HSE06 hybrid DFT run on SrMnGe2O6 (space group C2/c) finished: calculated smallest direct gap = 2.96 eV
r2SCAN meta-GGA run on Y5Rh4Ge10 (space group P4/mbm) finished: magnetization M = 0.00 μ_B/atom
r2SCAN+U run on Fe8CoZn3O16 (space group P-4m2, no. 115), at 300 kelvin finished: upper cut-off frequency enclosing 50% of the integrated spectral thermal conductivity κ(ω) for 100 nm grains = 89 cm⁻¹, upper cut-off frequency enclosing 90% of the integrated spectral thermal conductivity κ(ω) for 100 nm grains = 235 cm⁻¹
r2SCAN+rVV10 shifted to the HSE06 gap run on C11H7NO2 (space group P-1, no. 2) finished: refractive index for 589 nm light polarised at an angle of 18° to the a-axis = 1.70, index of refraction at 589 nm along a principal axis tilted 31° from b = 1.92, n at 589 nm along the indicatrix axis 44° from the crystallographic c axis = 2.14
r2SCAN+rVV10 run on BiGaIn (space group P21/m, no. 11) finished: plasma frequency = 7.21 eV, root-mean-square Fermi velocity = 11.1 ×10⁵ m/s, ρ0λ product = 11.2 ×10⁻¹⁶ Ω m², smallest principal plasma frequency = 6.53 eV, maximum plasma frequency = 7.76 eV, product of bulk resistivity and mean free path (ρ0λ) along the optimal axis = 9.70 ×10⁻¹⁶ Ω m²
DFT (PBEsol) run on TiZr5C6 (space group C2/m) finished: N(E) within ~0.4 eV of EF = 0.163 states/eV per atom
r2SCAN meta-GGA run on Al3NpB4O12 (space group C2, no. 5) finished: E_above_hull = 0.0 meV atom⁻¹, cohesive energy = 6.71 eV per atom, calculated density = 4.97 g/cm³, DFT+SOC formation energy = -2.993 eV per atom
r2SCAN with HSE06 band edges run on Ba2YTaO6 (space group I4/m), O vacancy, site 4e at 0 0 0.26 (remark: further charges may be stable) finished: number of unpaired electrons per defect of charge +2 = 0.00, number of unpaired electrons per defect of charge +1 = 1, number of unpaired electrons per defect of charge 0 = 0.00
r2SCAN meta-GGA run on CuPd3Ba2Sb4 (space group P-4m2, no. 115), 121Sb Mössbauer spectrum finished: mean isomer shift δ with respect to InSb = 0.11 mm/s
r2SCAN with HSE06 band edges run on cubic antiperovskite Ca3GeO (space group Pm-3m), Tm on Ca's site, in the growth that favours it most (remark: further charges may be stable) finished: E_form at the VBM (q = +1) = 0.16 eV, E_form at the VBM (q = 0) = 0.64 eV
r2SCAN meta-GGA run on ZnMg3O4(111) surface (space group P4/mmm, no. 123), a half-occupied layer of ZnO termination above MgO finished: outward displacement of the outermost O atoms relative to the slab centre = 0.13 angstrom, outward displacement of the outermost Zn atoms relative to the slab centre = 0.04 angstrom
BLYP run on ZrAg3NaSe2S2 (space group Cmm2, no. 35) finished: average electron effective mass = 0.30 m_e
r2SCAN meta-GGA run on Bi2P4O13 (space group C2/c), (110) surface, ending in 2 O over Bi2O4 finished: outward displacement of the outermost O atoms relative to the slab centre = 0.09 angstrom
r2SCAN meta-GGA run on Ag8Ga3 (space group C2/m) finished: CIELAB lightness L* = 89, CIELAB red-green coordinate a* = 0.00, CIE 1976 b* coordinate = 3, CIELAB chroma = 3
r2SCAN meta-GGA run on wolframite-type indium vanadate (space group P2/c, no. 13) (remark: without LO-TO splitting) finished: highest-frequency Γ mode without LO–TO splitting = 827 cm⁻¹ [experiment: InVO4 (Cmcm): highest zone-centre phonon = 918 cm⁻¹ (Raman)]
r2SCAN meta-GGA run on InZr3 (space group Pm-3m, no. 221) finished: ρ(300 K) = 34.4 uOhm cm
r2SCAN with spin–orbit coupling run on Mo3KSe3 (space group P63/m, no. 176) (remark: The undoped crystal's own electrons and holes change the coefficient by 10 μV/K or more up to 10²⁰ per cm³ at 300 K, up to 10²⁰ at 600 K and up to 10²⁰ at 900 K, and the second set's often at heavier doping and lower temperature too. Those values, of which some even have their sign reversed, hang on the overlap, and on giving electrons and holes the same relaxation time. r2SCAN can close a real gap. HSE06 gives these bands no gap) finished: 300 K thermoelectric power (TEP) without doping = -1 uV/K, 600 K thermoelectric power (TEP) without doping = -2 uV/K, 900 K thermoelectric power (TEP) without doping = -7 uV/K
r2SCAN meta-GGA run on ScZn2SbO6 (space group R3, no. 146), at 600 kelvin finished: percentage ratio of third-order to harmonic forces under classical thermal sampling = 22, four-phonon share of heat-carrying phonon scattering in per cent = 27, tunnelling contribution as a percentage of thermal conductivity = 30
r2SCAN meta-GGA run on InRuSbO6 (space group P42nm) finished: average electron effective mass = 4.10 m_e
r2SCAN+rVV10 run on amorphous Hf oxynitride with 50% N (remark: a learned potential made the glass) finished: minimum thermal conductivity κ_min at 300 K from the Cahill model = 0.89 W/(m K), Cahill-Pohl minimum thermal conductivity at high temperature = 0.99 W/(m K), P-wave velocity VP = 4.78 km s⁻¹, shear sound velocity = 2.48 km s⁻¹
r2SCAN+rVV10 run on ZnDyCsTe3 (space group Cmcm, no. 63) (remark: 4f moments left out) finished: magnetization M = 0.00 μ_B/atom
r2SCAN+U+rVV10 run on nickel bromide (space group R-3m, no. 166) finished: C11 = 91.0 GPa, C12 = 25.2 GPa, C13 = 8.7 GPa, C33 = 29.3 GPa, C44 = 6.9 GPa, C14 = -1.9 GPa
r2SCAN meta-GGA run on Ca2Zn2SeS3 (space group C2) finished: static dielectric constant = 13.4
the study of adsorption in HSE06+D4 (starting from r2SCAN's structures) run on CuAu-I ordered InGaAs2 (space group P-4m2), (112) surface finished: energy of adsorption of CO from the D4-corrected HSE06 hybrid functional = -0.40 eV
r2SCAN meta-GGA run on Au6PtPd5 (space group Immm, no. 71) finished: CIELAB lightness L* = 81, CIELAB red-green coordinate a* = 1, CIE 1976 b* coordinate = 6, CIELAB chroma = 6
r2SCAN+rVV10 run on Cd5TeS4 (space group I-4m2, no. 119), at 300 kelvin finished: κL along a in a single 100 nm grain = 2.8 W/(m K), lattice thermal conductivity along the b axis within a single 100 nm grain = 2.8 W/(m K), intragrain lattice thermal conductivity along c for a grain size of 100 nm = 1.3 W/(m K)
r2SCAN meta-GGA run on Bi2AuPt7Sb2 (space group I4/mmm, no. 139) finished: plasma frequency = 4.44 eV, root-mean-square Fermi velocity = 5.36 ×10⁵ m/s, ρ0λ product = 15.2 ×10⁻¹⁶ Ω m², smallest principal plasma frequency = 2.55 eV, maximum plasma frequency = 5.13 eV, product of bulk resistivity and mean free path (ρ0λ) along the optimal axis = 11.5 ×10⁻¹⁶ Ω m²
r2SCAN meta-GGA run on PtGeSe (space group Pca21) finished: average electron effective mass = 0.19 m_e
r2SCAN meta-GGA run on erbium tantalate (space group C2/c, no. 15) finished: C44 = 67.1 GPa, C55 = 105 GPa, C66 = 70.8 GPa, C15 = 9.4 GPa, C25 = -8.3 GPa, C35 = -24.7 GPa
r2SCAN with HSE06 band edges run on m-hafnium oxide, interstitial copper, in the growth limit that most favours this defect (remark: further charges may be stable) finished: E_form (EF at midgap) = 2.65 eV
HSE06 hybrid DFT run on Tl2Cu2ThTe4 (space group C2/m) finished: calculated smallest direct gap = 1.04 eV, calculated band gap in the presence of spin-orbit coupling = 0.94 eV, calculated smallest same-k valence-to-conduction gap with SOC = 0.94 eV
r2SCAN meta-GGA run on Y3Cu2Al4 (space group C2/m) finished: R at λ = 450 nm = 40 %, R at λ = 550 nm = 45 %, R at λ = 633 nm = 53 %, R at λ = 650 nm = 55 %